DFT results

Be-doped BAs (10^18 cm⁻³) grown at 900 °C with an anion share of 1 was studied in VASP (PBEsol with hybrid band edges), where its log₁₀(p/cm⁻³) equals 17.85 and its solute supersaturation Δμ equals -0.574 eV.
Within r2SCAN+U, vanadium(II) oxide (C2/m, monoclinic) is found to have an E<sub>form</sub> of -2.10 eV atom⁻¹. When VO (Fm-3m) is measured, the formation enthalpy is -2.23 eV/atom (298 K).
Br<sub>2</sub>PdTe (P-1, triclinic) was studied in HSE06 hybrid DFT, where its computed band-gap energy equals 1.25 eV.
Within HSE06 hybrid DFT, ClFGe (P2<sub>1</sub>/c, monoclinic) is found to have a computed band-gap energy of 4.59 eV.
BBeFe (P-62m, hexagonal) was studied in r2SCAN meta-GGA, where its mass density equals 5.50 g/cc, its cohesive energy equals 5.13 eV atom⁻¹ and its total density of states (TDOS) at E<sub>F</sub> equals 0.174 per eV per atom.
Within r2SCAN+rVV10, Ca4GeS5 (P21/m) is found to have a computed band-gap energy of 1.40 eV.
Within MACE-MPA-0 (machine-learned potential), Al<sub>3</sub>CoCu (P3m1, trigonal) is found to have a lowest Γ-point phonon frequency excluding acoustic modes (imaginary reported as negative) of 164.7 1/cm.
Within r2SCAN meta-GGA, BeV2O6 (I-42d) is found to have a mass density of 2.11 g/cc, a formation energy with respect to competing phases of 15 meV per atom and a cohesive energy of 5.90 eV atom⁻¹.
Within DFT (PBE), SrZn2OS2 (Pmn21) is found to have an E<sub>form</sub> of -1.50 eV atom⁻¹.
Ag<sub>9</sub>Au<sub>4</sub>Li<sub>3</sub>Te<sub>8</sub> (C2, monoclinic) was studied in r2SCAN+rVV10, where its average volume per atom equals 23.1 Å^3/atom.
Ni3Be2Zn (P4/mmm) was studied in r2SCAN meta-GGA, where its E<sub>form</sub> equals -0.39 eV atom⁻¹.
Within DFT (PBEsol), C<sub>2</sub>HfTa (P-3m1, trigonal) is found to have a stiffness matrix element C13 of 120.5 GPa, a stiffness matrix element C33 of 687.7 GPa, a stiffness matrix element C44 of 123.3 GPa, a Voigt-Reuss-Hill Poisson ratio ν<sub>VRH</sub> of 0.242, a longitudinal sound velocity v<sub>l</sub> (polycrystalline) of 6.140 km s⁻¹ and a transverse elastic wave velocity in the polycrystal of 3.584 km s⁻¹.
Within PBE+D3(BJ), MoSeS (C2/m) (+1% biaxial strain in the (100) plane) is found to have a computed direct band gap of 1.395 eV.
AcGaLi<sub>2</sub> (Fm-3m, cubic) was studied in r2SCAN+rVV10, where its E<sub>form</sub> equals -0.22 eV atom⁻¹.
CuOTl (I4/mmm, tetragonal) was studied in r2SCAN meta-GGA, where its mass density equals 8.35 g/cc, its formation energy with respect to competing phases equals 39 meV per atom and its cohesive energy equals 3.50 eV atom⁻¹.
Within PBEsol+DMFT at 600 K, Ca3MnO4 (P2/c) (double counting: following, kelvin: 600) is found to have a magnetic-ion contribution to the states at the poorer edge of the DMFT gap (0 if there is no gap or a wide band sets it) of 19 % and a mean persistent Mn moment (DMFT) of 4.9 μB.
GeN<sub>4</sub>Si<sub>2</sub> (P2<sub>1</sub>/m, monoclinic) was studied in rev-vdW-DF2, where its electron effective mass m* equals 0.42 m0.
GaIn<sub>3</sub>Sb<sub>4</sub> (P-43m, cubic) was studied in DFT (PBEsol), where its a equals 6.419 Å, its mass density equals 5.657 g/cc and its average nearest-neighbor distance equals 2.731 Å.
Cs2S3O6 (C2/c) was studied in HSE06 hybrid DFT, where its computed band-gap energy equals 5.48 eV.
Au<sub>2</sub>CuRb (P6/mmm, hexagonal) was studied in r2SCAN+rVV10, where its E<sub>form</sub> equals -0.05 eV atom⁻¹.
Within GW (G0W0@PBE), 2H-copper(I) gallium oxide (P6<sub>3</sub>/mmc, hexagonal) ((0001)-plane biaxial strain: -1.5%) is found to have a computed direct band gap of 2.725 eV. When CuGaO2 (Pna21) is measured, the optical gap is 1.47 eV (at an unstated temperature, by diffuse reflectance, on a powder).
Ru<sub>2</sub>SbSc (Fm-3m, cubic) was studied in r2SCAN meta-GGA, where its average volume per atom equals 16.0 Å^3/atom.
Within HSE06 hybrid DFT, BiLuMoO<sub>6</sub> (Pca2<sub>1</sub>, orthorhombic) is found to have a computed smallest valence-to-conduction band separation at the same k-point of 3.56 eV and a computed E<sub>gap</sub> with SO coupling of 3.45 eV.
Ir<sub>4</sub>ScZn<sub>3</sub> (Cmmm, orthorhombic) was studied in r2SCAN meta-GGA, where its mass density equals 14.76 g/cc, its cohesive energy equals 5.06 eV atom⁻¹ and its total density of states (TDOS) at E<sub>F</sub> equals 0.39 per eV per atom.